First-principles data

triclinic BaAs$_2$S$_4$ (P1) | r2SCAN+rVV10 | bulk modulus 28 GPa
InAsSe3 (Cmc21), Sn on In's site | r2SCAN+rVV10 with HSE06 band edges (remark: further charges may be stable) | E$_{ZPL}$ (hole capture, initial charge -1) 0.80 eV | relaxation energy E$_{rel}$ (hole capture, initial charge -1) 0.26 eV | average phonon energy ⟨ħω⟩ for hole trapping at a defect of charge -1 17 meV | lower limit on the Huang–Rhys factor for hole capture by a center of charge -1 15.7 | classical NMP hole-capture barrier (initial charge state -1) 0.27 eV | photoluminescence peak energy for radiative recombination of a valence-band hole with the defect in charge state -1 0.53 eV
m-hafnium oxide, F interstitial defect next to In replacing Hf | PBE0 (remark: In_Hf–F_i can rearrange into a lower defect; F_i can rearrange into a lower defect) | pairing energy ((In$_{Hf}$–F$_{i}$)$^{-2}$ formed from In$_{Hf}^{-1}$ + F$_{i}^{-1}$, energy cost of separating the pair) -0.06 eV
hexagonal SrAuAs (P$\bar{6}$m2), pressure: 2 GPa | DFT (PBEsol) | D(E) averaged from about 0.2 eV below to about 0.2 eV above E$_F$ 0.156 states/eV per atom
C26H31NO4 (P1) | HSE06 hybrid DFT | calculated electronic band gap 4.52 eV
trigonal KSnVCl$_6$ (P312) | r2SCAN+U+rVV10 shifted to the HSE06 gap | calculated absorption threshold measured from the band-gap energy 0.03 eV | direct-transition absorption onset at α = 10 × 10⁴ cm⁻¹ 1.85 eV | ideal solar cell efficiency for a 0.5 μm thick absorber with direct absorption only 22.1 %
rhombohedral barium manganate(V) (R$\bar{3}$m), (0001) surface, top layer Ba, then 3 O | r2SCAN+U | E$_{surf}$ 0.50 J/m^2
orthorhombic CaAg$_3$In$_3$ (Pmmn) | r2SCAN meta-GGA | mean net atomic charge of Ca from Bader analysis 1.45 e | mean net atomic charge of Ag from Bader analysis -0.58 e | mean net atomic charge of In from Bader analysis 0.10 e
monoclinic antimony telluride (C2/m) | r2SCAN+D4 | calculated Kane energy parameter of the lowest vertical band-to-band transition 1.54 eV
rhombohedral CdBrCl (R3m) | r2SCAN+rVV10 | m$_e$* 0.34 m_e
hexagonal lanthanum oxide, Cr replacing La | r2SCAN with HSE06 band edges | (-2/-3) thermodynamic transition level above the valence band edge 4.76 eV | (-2/-3) thermodynamic transition level below the conduction band edge 0.53 eV
SrAg2ZrF8 (Pmmm) | r2SCAN meta-GGA | silver electric field gradient (V$_{zz}$) 4.30 ×10²¹ V/m² | asymmetry parameter η of the Ag EFG tensor 0.39 | strontium electric field gradient (V$_{zz}$) 6.88 ×10²¹ V/m² | asymmetry parameter η of the Sr EFG tensor 0.92 | magnitude of the Sr quadrupole coupling constant 50.7 MHz | highest Sr NQR frequency 7.85 MHz
monoclinic Sr$_6$Sc$_2$Al$_4$O$_{15}$ (C2) | r2SCAN meta-GGA | rms atomic displacement of strontium per Cartesian direction at 298 K 0.087 Å | rms atomic displacement of scandium per Cartesian direction at 298 K 0.066 Å | rms atomic displacement of aluminum per Cartesian direction at 298 K 0.063 Å | rms atomic displacement of oxygen per Cartesian direction at 298 K 0.093 Å
In4Bi (Cmce) | BLYP (remark: doubtful: it includes the strain energy of another functional's geometry) | ΔH$_f$ 0.09 eV/atom
monoclinic Li$_6$Ho(BO$_3$)$_3$ (P2$_1$/c), Ho-on-Li antisite defect, site multiplicity 4, Wyckoff letter e, coordinates 0.43 0.0 0.32 | r2SCAN with HSE06 band edges (remark: further charges may be stable) | unpaired electron count excluding 4f shells at charge +2 0.00 | unpaired electron count excluding 4f shells at charge +1 1 | unpaired electron count excluding 4f shells at charge 0 0.00 | unpaired electron count excluding 4f shells at charge -2 0.00
trigonal Mn$_2$ZnAl$_6$Sb$_6$Te$_3$ (P31m) | r2SCAN+rVV10 | ΔH$_f$ -0.32 eV/atom
rocksalt ytterbium monosulfide | r2SCAN meta-GGA | average volume per atom 21.5 Å^3/atom [measured: volume 22.87 Å³/atom (diffraction)]
hexagonal La$_4$TeS$_3$ (P6$_3$/mmc) | r2SCAN+rVV10 | ρλ along the worst axis 190 ×10⁻¹⁶ Ω m²
rhombohedral LaAg$_3$AlTa$_3$O$_{12}$ (R$\bar{3}$c) | r2SCAN meta-GGA | average volume per atom 12.0 Å^3/atom
cubic NaBa$_4$Sb$_3$O$_{12}$ (Im$\bar{3}$m), Ba monovacancy | r2SCAN with HSE06 band edges | 0–0 transition energy for electron capture starting from charge state -1 2.61 eV | Franck–Condon shift for electron capture at charge -1 1.03 eV | mean energy of the phonons coupled to electron capture by a center of charge -1 56 meV | Huang–Rhys factor S (lower bound, electron capture, q = -1) 18.4 | classical NMP barrier (e⁻ capture, initial charge state -1) 0.61 eV | peak emission energy E$_{em}$ for electron capture at charge -1 (if radiative) 1.58 eV
orthorhombic CaMnSiO$_4$ (Pnma) | r2SCAN+U | Ca a-axis RMS displacement at 298 K 0.075 Å | Ca rms displacement from equilibrium along b, ⟨u_b²⟩^(1/2), at 298 K 0.076 Å | rms displacement of Ca along c at 298 K 0.083 Å | Mn a-axis RMS displacement at 298 K 0.098 Å | Mn rms displacement from equilibrium along b, ⟨u_b²⟩^(1/2), at 298 K 0.082 Å | rms displacement of Mn along c at 298 K 0.081 Å
CaIr2 (P63/mmc) | r2SCAN meta-GGA | bulk modulus 184 GPa
triclinic TlBaLaSc$_2$Se$_2$S$_4$ (10$\bar{1}$) surface (P$\bar{1}$) | r2SCAN meta-GGA | surface ionisation energy 4.47 eV
KGaSnSe4 (I222) | DFT-LDA | ΔH$_f$ -0.66 eV/atom
orthorhombic dicalcium silicide (Pnma) | r2SCAN meta-GGA | mean Ca on-site force constant 65 N/m | mean Si on-site force constant 76 N/m
orthorhombic K$_2$Hg$_2$Bi (Immm) | r2SCAN+rVV10 | potassium electric field gradient (V$_{zz}$) 0.44 ×10²¹ V/m² | asymmetry parameter η of the K EFG tensor 0.25 | magnitude of the K quadrupole coupling constant 0.646 MHz | highest K NQR frequency 0.326 MHz | bismuth electric field gradient (V$_{zz}$) -46.4 ×10²¹ V/m² | asymmetry parameter η of the Bi EFG tensor 0.30
hexagonal phosphorus pentafluoride (P6$_3$/mmc), pressure: 0.5 GPa | vdW-DF2 (remark: doubtful: the differences between the cells may be largely numerical noise or rounding) | lowest optical phonon frequency at Γ (imaginary shown as negative) 82.04 1/cm
cubic InYScAl (F$\bar{4}$3m) | HISS | elastic stiffness constant C$_{44}$ 65.80 GPa | Poisson's ratio (Voigt–Reuss–Hill average) 0.305
triclinic NaP$_{15}$ (P$\bar{1}$), C replacing P, Wyckoff position 2i (0.02, 0.44, 0.34), at the chemical potential limit that most favours the defect | r2SCAN+rVV10 with HSE06 band edges | E$_{form}$ at the VBM (q = 0) 2.29 eV | E$_{form}$ at the VBM (q = -1) 2.88 eV
monoclinic Ti$_2$Ta$_2$Mo$_3$ (C2/m) | r2SCAN meta-GGA | nearest-neighbour spacing d(Mo–Mo) 2.70 Å | nearest-neighbour bond length d(Ti–Mo) 2.70 Å | nearest-neighbour bond length d(Ta–Mo) 2.75 Å
cubic MgCoRhGe (F$\bar{4}$3m) | HSE06 hybrid DFT | calculated electronic band gap 0.00 eV
monoclinic BaCaFe$_4$O$_7$ (Cc) | r2SCAN+U | pressure derivative of the band gap -8.0 meV/GPa | calculated volume deformation potential of the band gap a$_V$ 0.80 eV | calculated volume deformation potential of the minimum direct band gap 0.80 eV | d ln M/d ln V 0.11 | incompressibility K 99.7 GPa